Simulation summary

SevenNet-0 (machine-learned potential) run on Zr3MoN4 (P-6m2) finished: ΔEf = -1.27 eV per atom
PW91 run on CdMnTe2 (Cm), +0.75% uniaxial strain along [010] finished: calculated energy band gap = 1.06 eV [experiment: unstrained CdMnTe2 (alloy, F-43m): band gap 2.2 eV (293 K, optical absorption edge)]
EAM (force field) run on hcp Re (P63/mmc), at 8 GPa finished: lowest Γ-point phonon frequency excluding acoustic modes (imaginary reported as negative) = 126.6 1/cm
r2SCAN+rVV10 run on orthorhombic LaTeCl (#62) finished: calculated energy band gap = 1.18 eV